Simulation summary

Task: estimate the r2SCAN+U result for BaCoCm₂O₅ (space group Immm).
Answer: avg. Bader charge (Ba) 1.55 e, avg. Bader charge (Co) 1.32 e, mean net atomic charge of curium from Bader analysis 2.02 e and avg. Bader charge (O) -1.38 e

Q: What does HSE give for C17H16O4S2 (space group C2/c)?
A: The calculated lowest direct bandgap is 3.66 eV and the calculated energy gap including spin-orbit interaction is 3.62 eV.

Task: estimate the r²SCAN result for Ti2NiZn (space group P4mm) (remark: metallic, and in good metals electrons carry most of the heat).
Answer: Pugh's ratio B/G 2.58, longitudinal wave speed c_L 5.78 km/s, speed of sound (transverse waves) 2.92 km/s, mean sound velocity v_m 3.27 km/s, Debye temperature (Θ_D) 402 K and minimum lattice thermal conductivity 1.1 W/(m K)

Task: estimate the HSE result for K₃Li₂PdF₉ (space group P3̄m1).
Answer: calculated bandgap energy 3.4 eV

Q: What does r2SCAN+D3(BJ)-ATM+SOC give for neutral Ti on the Sn site in Ti₆PdSn (space group Pm3̄) (32 atoms per supercell, pure elements as reference) (remark: doubtful: it includes the strain energy of another functional's geometry)?
A: The formation energy E_f is 1.9 eV.

As measured, TlNiO3 (P21/c) has a volume of 10.66 Å³/atom (diffraction).
Q: What does r²SCAN give for TlNiO₃ (space group Pnma)?
A: The V/N is 11 Å3/atom.

Task: estimate the r²SCAN result for SiO₂ (space group I4̄2d).
Answer: highest polar longitudinal optical phonon frequency 1236 cm⁻¹

Q: What does r2SCAN, with independent particles give for half-Heusler MgPdSb (space group F-43m) (gap: HSE06, wavelength: 365, period: 100, width: 30, height: 200)?
A: The film RI at 365 nm is 3.52 and the imaginary part of the film's refractive index at 365 nm is 2.09.

Task: estimate the revTPSS result for Re₂P (space group Pnma).
Answer: formation energy from the elements -0.3 eV atom⁻¹

Task: estimate the r²SCAN result for crystalline Nb₃MoC₄/a-ZrO₂, with 2 interfacial O atoms per nm² (remark: a learned potential made the glass; this method failed its lab check).
Answer: Φ_m,eff 4.806 eV

Task: estimate the r²SCAN result for La2NiSi (space group R3m).
Answer: average Bader volume per La atom 35.4 Å^3, average Bader volume per Ni atom 19.5 Å^3 and average Bader volume per Si atom 22.5 Å^3

Q: What does r²SCAN give for Ti₂Rh₅Sn (space group Pbam)?
A: The unscreened Drude plasma frequency ħω_p is 2.79 eV, the minimum unscreened plasma energy over polarizations is 1.95 eV, the first (lowest) plasmon energy is 20.68 eV, the solar-weighted absorptance of an optically thick sample is 40 %, the visible light transmittance of a 10 nm film is 10 % and the hyperbolic bandwidth is 0.00 eV.